Calculated properties

With r2SCAN+U+rVV10, we obtain for monoclinic Cu₃PdCl₈ in C2/m a calculated direct band gap of 0.66 eV.
Calculations on monoclinic CuZn₂Ta₂O₈ in C2/c with DFT-HSE06 yield a calculated direct band gap of 3.37 eV and a calculated Eg (with SOC) of 3.37 eV.
With DFT-HSE06, we obtain for monoclinic Ba₂AcNpO₆ in P2₁/c a calculated direct band gap of 3.20 eV.
Calculations on tetragonal ZnBeTe₂ in I4̄2d with DFT-HSE06 yield a calculated direct band gap of 2.83 eV and a calculated Eg (with SOC) of 2.47 eV.
With DFT-PBEsol, we obtain for rock-salt CaO in Fm-3m a calculated direct band gap of 3.92 eV. Experiment gives it a smallest direct gap of 6.88 eV (NaCl structure, 2 K, at X).
With DFT-HSE06, we obtain for trigonal Li₆Gd₂UN₆ in P3̄1m a calculated direct band gap of 2.56 eV and a calculated Eg (with SOC) of 2.30 eV.
With DFT-HSE06, we obtain for orthorhombic CuFe₂S₃ a calculated direct band gap of 1.98 eV.
With DFT-HSE06, we obtain for TlGeBr2Cl in Cm a calculated direct band gap of 1.37 eV, a calculated Eg (with SOC) of 1.32 eV and a calculated SOC-corrected minimum direct gap of 1.32 eV.
With r2SCAN+rVV10, we obtain for monoclinic BaAsS₂ in C2 a calculated direct band gap of 1.99 eV.
Calculations on triclinic KBiCu₂S₃ in P1̄ with DFT-HSE06 yield a calculated direct band gap of 1.40 eV.
Calculations on KSbTeO6 in P312 with DFT-HSE06 yield a calculated direct band gap of 4.76 eV, a calculated Eg (with SOC) of 4.61 eV and a calculated SOC-corrected minimum direct gap of 4.76 eV.
Calculations on rhombohedral InSbTe₃ in R3m with HSEsol yield a calculated direct band gap of 1.24 eV, a calculated Eg (with SOC) of 0.56 eV, a mass density of 6.01 g/cc and a formation energy ΔEcp relative to the most competing phases of 43 meV/atom.
With DFT-HSE06, we obtain for Co(AsF6)2 in P-1 a calculated direct band gap of 5.24 eV.
Calculations on tetragonal Bi₂HfO₄S in P4/mmm with DFT-HSE06 yield a calculated direct band gap of 2.17 eV.
Calculations on monoclinic LiTlSnSe₂ in C2/m with DFT-HSE06 yield a calculated direct band gap of 1.43 eV, a calculated Eg (with SOC) of 0.84 eV and a calculated SOC-corrected minimum direct gap of 1.37 eV.
With DFT-HSE06, we obtain for monoclinic ordered Sn₀.₅Ge₀.₅PO₄ in C2/m a calculated direct band gap of 5.54 eV, a calculated Eg (with SOC) of 5.23 eV and a calculated SOC-corrected minimum direct gap of 5.48 eV.
Calculations on monoclinic HoMoO₄F in P2₁/c with DFT-HSE06 (remark: 4f levels left out) yield a calculated direct band gap of 5.38 eV.
Calculations on monoclinic AuPO₄ in C2/c with GW (G0W0@r2SCAN) yield a calculated direct band gap of 4.26 eV, a quasi-particle pole strength at the valence band top of 0.75, a Z factor at the conduction band edge of 0.77, a calculated Eg (with SOC) of 4.30 eV and a calculated SOC-corrected minimum direct gap of 4.30 eV.
Calculations on monoclinic K₂WO₂(P₂O₇) in C2/c with DFT-HSE06 yield a calculated direct band gap of 5.52 eV, a calculated Eg (with SOC) of 5.45 eV and a calculated SOC-corrected minimum direct gap of 5.45 eV.
Calculations on Ba2Co(AsO4)2 in P-1 with DFT-HSE06 yield a calculated direct band gap of 4.73 eV.
Calculations on orthorhombic V₂W₂O₁₁ in Cmm2 with r2SCAN+U yield a calculated direct band gap of 1.95 eV.
Calculations on Sr3B6O11(OH)2 in P-1 with DFT-HSE06 yield a calculated direct band gap of 6.93 eV and a calculated Eg (with SOC) of 6.93 eV.
With DFT-HSE06, we obtain for rhombohedral Cr₂GeVS₆ in R3 a calculated direct band gap of 1.12 eV.
With DFT-HSE06, we obtain for LiSr2IrO6 in I4/m a calculated direct band gap of 0.61 eV, a mass density of 6.42 g/cc and a formation energy ΔEcp relative to the most competing phases of 34 meV/atom.
Calculations on monoclinic TiCl₂ in Pc with r2SCAN+U+rVV10 yield a calculated direct band gap of 1.55 eV.
With DFT-HSE06, we obtain for cubic CaF₂ in Fm3̄m a calculated direct band gap of 9.72 eV and a calculated Eg (with SOC) of 9.45 eV. When it is measured, the smallest direct gap is 12.1 eV (far-UV reflectance) and the band gap is 12.0 eV (fluorite).
Calculations on monoclinic K₆GaAs₃ in P2₁/m with DFT-HSE06 yield a calculated direct band gap of 1.09 eV and a calculated Eg (with SOC) of 0.99 eV.
Calculations on monoclinic Ba₂La₂Nd₂Mg₃HfTa₂O₁₈ in P2₁/c with DFT-HSE06 (remark: 4f levels left out) yield a calculated direct band gap of 5.75 eV.
With HSE06+D3, we obtain for Li5SrMgBi3 in R3m a calculated direct band gap of 1.19 eV, a mass density of 5.98 g/cc and a formation energy ΔEcp relative to the most competing phases of 11 meV/atom.
Calculations on BaSr(SeO4)2 in R-3 with DFT-HSE06 yield a calculated direct band gap of 6.06 eV and a calculated Eg (with SOC) of 6.05 eV.
With DFT-HSE06, we obtain for tetragonal Mn₂GeSe₄ in I4̄ a calculated direct band gap of 2.16 eV.
With r2SCANh, we obtain for trigonal LiZr₂N₃ in P3̄m1 a calculated direct band gap of 3.44 eV, a calculated Eg (with SOC) of 2.80 eV, a mass density of 5.42 g/cc and a formation energy ΔEcp relative to the most competing phases of 49 meV/atom.